Simulation summary

compound & space group & functional & remark & volume [Å³/atom] & measured \\
\hline
BaIr & #194 & DFT-LDA & - & 28.5 & - \\
Fe8AuSe15 & P1 & r2SCAN meta-GGA & - & 19.6 & - \\
AuNiPt$_{4}$ & #123 & r2SCAN meta-GGA & - & 14.9 & - \\
CeSn3 & Pm-3m & HSE06 hybrid DFT & - & 26.7 & volume 26.14 Å³/atom (diffraction) \\
Hf2CrIr & P4/mmm & r2SCAN meta-GGA & - & 17.0 & - \\
spherocobaltite (CCoO$_{3}$) & - & r2SCAN meta-GGA & - & 9.2 & volume 9.39 Å³/atom (diffraction) \\
InSb$_{2}$ScTe$_{6}$ & #44 & SevenNet-l3i5 (machine-learned potential) & - & 32.4 & - \\
Na3Al(HPO4)(PO4)(OH) & C2/m & r2SCAN meta-GGA & - & 11.0 & - \\
AcMgON & Pca21 & r2SCAN meta-GGA & - & 16.6 & - \\
AuHf$_{2}$Rh & #123 & PET-OMAD-S (machine-learned potential) & doubtful: it relaxed to a cell whose proportions differ from the given one's by over 8% & 17.8 & - \\
AlScZr$_{2}$ & #119 & r2SCAN meta-GGA & - & 21.1 & - \\
MnPt$_{2}$Zn$_{8}$ & #71 & r2SCAN meta-GGA & - & 14.5 & - \\